PET-MAD-S 1.6 (machine-learned potential) predicts that CdHg$_2$Te$_3$ (I-4m2) has a mean lattice thermal conductivity at 300 K of 1.075 W/(m K), a lattice thermal conductivity across the c axis at 300 K of 1.121 W/(m K), a lattice thermal conductivity along the c axis at 300 K of 0.982 W/(m K) and a mean lattice thermal conductivity at 300 K with a single isotope of each element of 1.078 W/(m K).

PET-OMat-S (machine-learned potential) gives rutile SnO2 (P42/mnm) a mean lattice thermal conductivity at 300 K of 34.67 W/(m K), a lattice thermal conductivity across the c axis at 300 K of 28.66 W/(m K), a lattice thermal conductivity along the c axis at 300 K of 46.67 W/(m K) and a mean lattice thermal conductivity at 300 K with a single isotope of each element of 36.49 W/(m K). Experimentally, SnO2 (P42/mnm) has a thermal conductivity of 30.3 W/(m K) (ceramic, 311 K, 98% SnO2, bulk density 6.62 g/cm3), a thermal conductivity of 55 W/(m K) (rutile, in the basal plane) and a thermal conductivity of 98 W/(m K) (along c, 300 K).

PET-OMAD-S+D3(BJ) (machine-learned potential) gives Ba2AlTaO6 (Fm-3m) (+1.5% uniaxial strain along [001]) a mean lattice thermal conductivity at 300 K of 9.170 W/(m K), a lattice thermal conductivity across the c axis at 300 K of 9.374 W/(m K), a lattice thermal conductivity along the c axis at 300 K of 8.763 W/(m K) and a mean lattice thermal conductivity at 300 K with a single isotope of each element of 9.209 W/(m K).

PET-OMat-S (machine-learned potential) gives zinc-blende GaN (uniaxial strain ∥ [111]: +1.5%) a mean lattice thermal conductivity at 300 K of 174.6 W/(m K), a lattice thermal conductivity across the c axis at 300 K of 177.2 W/(m K), a lattice thermal conductivity along the c axis at 300 K of 169.4 W/(m K) and a mean lattice thermal conductivity at 300 K with a single isotope of each element of 247.3 W/(m K). Experimentally, GaN (P63mc) has a thermal conductivity of 2 W/(cm K) (single crystal, 1e+18 carriers per cm³, in the basal plane, 298 K, n-type, laser flash). Experimentally, unstrained GaN (P63mc) has a thermal conductivity of 2.3 W/(cm K) (bulk) and a thermal conductivity of 200 W/(m K) (along c).